formula  symmetry  system  theory  remark  result  lab value
C<sub>14</sub>H<sub>8</sub>Se<sub>2</sub>  No. 14  pressure: 3 GPa  PET-OMAD-S+D3(BJ) (machine-learned potential)  -  volume 9.4 Å³/atom  C14H8Se2 (P21/c) at ambient pressure: volume = 12.07 Å³/atom (298 K, diffraction)
titanium  No. 166  -  r2SCAN  -  states at the Fermi level 1.03 per eV per atom  -
cobalt  No. 213  neutral cobalt vacancy, Wyckoff 8c, x = 0.06, y = 0.06, z = 0.06, cobalt-rich  r2SCAN  -  unrelaxed formation energy 1.75 eV; change of net moment -0.9 μB  -
Au2AsPO8  P-4  -  TM  -  formation energy -0.99 eV/atom  -
Au<sub>6</sub>RhSc<sub>2</sub>  No. 12  -  r2SCAN  -  plasma frequency 3.99 eV; rms Fermi velocity 5.77 ×10⁵ m/s; resistivity times mean free path 19.6 ×10⁻¹⁶ Ω m²; lowest plasma frequency 3.71 eV; highest plasma frequency 4.27 eV; resistivity times mean free path along best axis 18.0 ×10⁻¹⁶ Ω m²  -
GeSbTe<sub>3</sub>  No. 160  -  rVV10  -  lowest optical phonon at the zone centre (negative if imaginary) 37.83 cm⁻¹  -
AlB2-type molybdenum diboride  -  -  r2SCAN+D3(BJ)-ATM+SOC  -  density of states within about 0.4 eV of the Fermi level 0.466 states/eV per atom  -
RhCuAl  P-3m1  -  HSE06  -  formation energy -0.71 eV/atom  -
Sn<sub>3</sub>SrCs<sub>4</sub>Se<sub>9</sub>  No. 146  -  r2SCAN+rVV10  -  electron mass (in the ab plane) 0.48 m_e; electron mass (along c) 0.51 m_e  -
C<sub>17</sub>H<sub>19</sub>N  No. 2  -  r2SCAN+rVV10  -  formation energy -0.05 eV/atom  -
orthorhombic arsenic pentoxide  -  -  r2SCAN  -  electron Frohlich coupling 1.63; electron polaron binding 125 meV; electron polaron mass 0.56 m_e; hole Frohlich coupling 7.17; mean longitudinal polar phonon 75 meV  -
CdAu<sub>2</sub>Pd<sub>3</sub>  No. 65  -  phonons alone in r2SCAN, at 300 K  -  mean free path of electrons at 300 K in r2SCAN 49.8 nm  -
Ba2VSe4  P21/m  -  r2SCAN+rVV10  -  volume 30.1 Å³/atom  -
SnAgRbCl<sub>6</sub>  No. 163  -  r2SCAN+rVV10  -  field gradient Vzz (Sn) -0.34 ×10²¹ V/m²; field gradient's asymmetry (Sn) 0.00; field gradient Vzz (Cl) 16.5 ×10²¹ V/m²; field gradient's asymmetry (Cl) 0.34; quadrupole coupling size (Cl) 32.7 MHz; highest NQR line (Cl) 16.7 MHz  -
Ga<sub>4</sub>CoIrSc<sub>2</sub>  No. 38  +2% equibiaxial strain in (001)  SevenNet-0 (machine-learned potential)  -  volume 16.6 Å³/atom  -
lanthanum dibromide  No. 160  -  LDA  doubtful: the average over energy may be far from the value at the Fermi level itself, and can even change the other way  density of states within about 0.2 eV of the Fermi level 1.489 states/eV per atom  -
BaTa2O6  Pmma  -  r2SCAN  -  electrons per atom (filled shells, Ba 5p) 5.9; band centre from the valence band top (filled shells, Ba 5p) -11.07 eV; electrons per atom (filled shells, Ta 5d) 2.3; band centre from the valence band top (filled shells, Ta 5d) -3.90 eV; electrons per atom (filled shells, O 2p) 5.0; band centre from the valence band top (filled shells, O 2p) -2.44 eV  -
TiSb<sub>2</sub>(101) contact on ScVO<sub>4</sub>(101)  -  -  r2SCAN+rVV10 with HSE06 band edges  this method failed a lab check: a barrier's change between two metals on one substrate  electron barrier 0.347 eV; hole barrier 3.79 eV  -
telluronevskite (Bi<sub>3</sub>TeSe<sub>2</sub>)  -  -  r2SCAN+rVV10  metallic, and in good metals electrons carry most of the heat  bulk over shear modulus 1.77; longitudinal sound speed 2.73 km/s; transverse sound speed 1.55 km/s; mean sound speed 1.72 km/s; Debye temperature 162 K; minimum lattice thermal conductivity 0.32 W/(m K)  -
KTlUCl6  P-31c  -  r2SCAN+U shifted to the HSE06 gap  -  refractive index at 589 nm (across c) 1.73; refractive index at 589 nm (along c) 1.71  -
IrPdSr<sub>2</sub>O<sub>6</sub>  No. 12  -  r2SCAN  -  rms displacement at 298 K (Sr, a) 0.097 Å; rms displacement at 298 K (Sr, b) 0.092 Å; rms displacement at 298 K (Sr, c) 0.083 Å; rms displacement at 298 K (Pd, a) 0.077 Å; rms displacement at 298 K (Pd, b) 0.059 Å; rms displacement at 298 K (Pd, c) 0.064 Å  -
SnGa<sub>5</sub>In  No. 123  -  r2SCAN  -  unscreened plasma energy of free electrons 8.94 eV; least unscreened plasma energy over polarisations 8.86 eV; lowest plasmon 13.08 eV; plasmonic quality −ε1/ε2 at 633 nm 1.9; sunlight absorbed by an opaque piece 12 %; daylight through a 10 nm film 10 %  -
Ti4SiN3  P63/mmc  -  r2SCAN  -  permittivity at 633 nm (ε1) -11; permittivity at 633 nm (ε2) 24  -
cubic perovskite barium zirconate  -  -  rev-vdW-DF2  without LO-TO splitting  highest zone-center phonon 500 cm-1  highest zone-centre phonon = 520 cm⁻¹ (cubic perovskite, ceramic, IR spectroscopy)